{"compound": "NiY2", "space_group": "Pnma, #62", "method": "DFT (r2SCAN)", "Fermi-level density of states [per eV per atom]": 1.07}
{"compound": "Ta2Co2Pd", "space_group": "P4/mbm", "method": "DFT (r2SCAN)", "electric field gradient (EFG) Vzz at tantalum nuclei [×10²¹ V/m²]": 14.4, "tantalum electric field gradient (EFG) asymmetry parameter": 0.44, "Ta NQCC (absolute value) [MHz]": 1102, "highest-frequency Ta NQR line [MHz]": 231, "electric field gradient (EFG) Vzz at cobalt nuclei [×10²¹ V/m²]": 8.01, "cobalt electric field gradient (EFG) asymmetry parameter": 0.05}
{"compound": "Mn8O13F3", "space_group": "P1", "method": "r²SCAN+U", "average Bader charge of Mn [e]": 1.99, "average Bader charge of O [e]": -1.05, "average Bader charge of F [e]": -0.74}
{"compound": "Au4Pd4Zr", "space_group": "I4/mmm, #139", "method": "DFT (r2SCAN)", "density ρ [g/cm^3]": 14.51, "formation energy with respect to competing phases [meV per atom]": 20, "cohesion energy [eV/atom]": 4.39, "DOS at EF [per eV per atom]": 0.23}
{"compound": "AsCu3S4", "space_group": "I-42m, #121", "system": "at 3 GPa", "method": "DFT (PBEsol)", "volume per atom [Å^3/atom]": 17.2, "experiment": "AsCu3S4 (Pmn21) at ambient pressure: volume = 18.46 Å³/atom (diffraction)"}
{"compound": "K4O12Pu3Tl", "space_group": "Fmmm, #69", "method": "r²SCAN shifted to the HSE06 gap", "refractive index for 589 nm light polarised parallel to the a-axis": 2.20, "refractive index for 589 nm light polarised parallel to the b-axis": 2.58, "refractive index nc at 589 nm": 2.69}
{"compound": "P-62m Pd2Si(0001) on P-3m1 ZrSe2(0001)", "method": "r²SCAN+rVV10", "remark": "this method failed a lab check: work of separation", "W_sep [J/m^2]": 1.07}
{"compound": "InS2Sc", "space_group": "R3m, #160", "method": "DFT (r2SCAN)", "dν/dP of the highest-wavenumber mode [cm-1/GPa]": 4.4, "−d ln ω_max/d ln V": 0.63, "B0 [GPa]": 44}